Simulation summary

C₉H₁₆DyNaO₉ [P1̄] by hybrid DFT (HSE06) (remark: 4f levels left out) -> theoretical band gap 6.5 eV
HfNiGe [F4̄3m] by hybrid DFT (HSE06) -> theoretical band gap 0.7 eV
ordered Sr₀.₅Ba₀.₅O₂ [C2], in the SrCaO₄ lattice by RS-DDH -> theoretical band gap 5.6 eV
NaTlFeBr₅ [C2/c] by hybrid DFT (HSE06) -> theoretical band gap 2.5 eV
Zr₃Mo₂C₂N₃ [R3m], at 5 gigapascals by BEEF-vdW -> theoretical band gap 0.0 eV
Sr2ZnMoO6 [P21/c] by hybrid DFT (HSE06) -> theoretical band gap 3.7 eV; vs experiment: Sr2ZnMoO6 (I4/m): band gap 2.7 eV (powder, diffuse reflectance)
BaPd6In4 [P-6m2] by DFT (r2SCAN) -> theoretical band gap 0.0 eV
KBiSSe [R3m] by DSH -> theoretical band gap 2.2 eV
ordered Ge₀.₃Si₀.₇ [Imm2] by DFT (LDA) -> theoretical band gap 0.3 eV; vs experiment: Ge0.3Si0.7 (alloy, amorphous): optical gap 1.55 eV (film, hydrogenated (a-Si1-xGex:H), glow discharge)
Pa₂SeBr₈ [C2/m] by hybrid DFT (HSE06) -> theoretical band gap 2.0 eV
SrO2 [P63/mmc] by hybrid DFT (HSE06) -> theoretical band gap 4.1 eV
orthorhombic Ba₂SiO₄ by hybrid DFT (HSE06) -> theoretical band gap 6.4 eV
Pt₂FeGe [Fmmm] by hybrid DFT (HSE06) -> theoretical band gap 0.0 eV
K₂BeSnTe₄ [I4̄2m] by PBE0 -> theoretical band gap 2.2 eV
HgAlInSe₄ [I4̄] by hybrid DFT (HSE06) -> theoretical band gap 1.8 eV
CeSn [I4₁/amd] by hybrid DFT (HSE06) -> theoretical band gap 0.0 eV
SrFe₂P₂ [I4/mmm] by hybrid DFT (HSE06) -> theoretical band gap 0.0 eV; vs experiment: band gap 0 eV (a metal, no gap)
AgZn₂InS₄ [I4̄2m] by hybrid DFT (HSE06) -> theoretical band gap 2.2 eV; vs experiment: Ag0.5In0.5ZnS2 (alloy): optical gap 1.95 eV (solid solution of ZnS and AgInS2)
Sc₂AlN₃ [C2/m], +0.75% shear deformation between [010] and [100] by hybrid DFT (HSE06) -> theoretical band gap 1.4 eV
Tl2PbCuF6 [P-1] by r2SCAN+U -> theoretical band gap 2.5 eV
Cd₂Hg₃Zn₃Se₈ [P3m1] by B1WC -> theoretical band gap 0.7 eV
HfTi2Cr2N5 [R3m], R3m order with 30% unlike pairs by HSEsol (remark: not the ground state) -> theoretical band gap 0.0 eV
ordered Ga₀.₂₅Al₀.₇₅As [Pmm2] by vdW-DF2 -> theoretical band gap 0.7 eV; vs experiment: Ga0.25Al0.75As (alloy, F-43m): band gap 2.0 eV (300 K, indirect, Schottky barrier photoresponse)
(0 1 0) VHf₃NbC₅ surface [Imm2], 4.5 Å thick layer by DFT-PBEsol -> theoretical band gap 0.0 eV